DFT (r2SCAN) predicts that Al1 Mo1 Si1 (P3_212, No. 153) has a formation enthalpy of -0.4 eV/atom.
hybrid DFT (HSE06) gives HgGa7 (Fm-3m) a formation enthalpy of 0.1 eV/atom.
DFT (r2SCAN) gives Ag1 F6 Ge1 Tl1 (P312, No. 149) a formation enthalpy of -2.2 eV/atom.
DFT (PBEsol) predicts that Pb1 Pd8 Zn2 (C2/m, No. 12) has a formation enthalpy of -0.3 eV/atom.
DFT (r2SCAN) predicts that Bi2ScO6 (P-62m) has a formation enthalpy of -1.5 eV/atom.
DFT (r2SCAN) gives Ag1 Cu5 Pt2 (I4/mmm, No. 139) a formation enthalpy of -0.1 eV/atom.
DFT (r2SCAN) gives C1 Ga2 Ir2 Mn4 (P4/mmm, No. 123) a formation enthalpy of -0.3 eV/atom.
Experiment gives SrSi2 (I41/amd) a formation enthalpy of -120.9 kJ/mol (298 K, Knudsen effusion mass spectrometry and weight loss). DFT (r2SCAN) predicts that SrSi2 (strontium disilicide) (P-3m1, No. 164) has a formation enthalpy of -0.4 eV/atom.
MS-PBEl gives MnCu4Hg5 (P4/mmm) (remark: doubtful: it includes the strain energy of another functional's geometry) a formation enthalpy of 0.1 eV/atom.
DFT (LDA) predicts that Ge3 N8 Si3 (Cc, No. 9) (remark: doubtful: it includes the strain energy of another functional's geometry) has a formation enthalpy of -1.0 eV/atom.
LAK gives C2 Si1 Zr1 (Pmc2_1, No. 26) (remark: doubtful: it includes the strain energy of another functional's geometry) a formation enthalpy of -0.2 eV/atom.
DFT (r2SCAN) predicts that F8 K1 Na1 Y2 (Pmmm, No. 47) has a formation enthalpy of -4.0 eV/atom.
r²SCAN+rVV10 gives La4PdPTe2 (P2/m) a formation enthalpy of -1.6 eV/atom.
r²SCAN+rVV10 gives C10H9ClN2O6 (P-1) a formation enthalpy of -0.2 eV/atom.
Experiment gives U3Si (I4/mcm) a formation enthalpy of -105 kJ/mol (at 298 K, by calorimetry). r²SCAN-L gives U3Si (triuranium silicide) (Pm-3m, No. 221) a formation enthalpy of -0.2 eV/atom.
DFT (r2SCAN) gives In3 Ti4 (P6_3/m, No. 176) a formation enthalpy of -0.2 eV/atom.
r²SCAN+rVV10 predicts that O2 Pt3 S4 (R3, No. 146) has a formation enthalpy of -0.5 eV/atom.
DFT (PBEsol) predicts that Al1 Ba2 Zn7 (P-4m2, No. 115) has a formation enthalpy of -0.2 eV/atom.
r²SCAN+rVV10 predicts that Ge8 K1 Sb4 Te4 Zr8 (Cmmm, No. 65) has a formation enthalpy of -0.8 eV/atom.
r²SCAN+rVV10 gives B1 C4 P1 Si4 (R3m, No. 160) a formation enthalpy of -0.3 eV/atom.
r²SCAN+rVV10 predicts that C18H14N4O6Zn (P-1, No. 2) has a formation enthalpy of -0.2 eV/atom.
r²SCAN+U+rVV10 gives Br2 Cl2 Cr1 Rb2 (Cmce, No. 64) a formation enthalpy of -1.8 eV/atom.
r²SCAN+rVV10 predicts that Al1 Cu1 F7 Sn1 (P1, No. 1) has a formation enthalpy of -2.8 eV/atom.
r²SCAN+rVV10 predicts that Ag3 Br6 Rb1 (P1, No. 1) has a formation enthalpy of -0.7 eV/atom.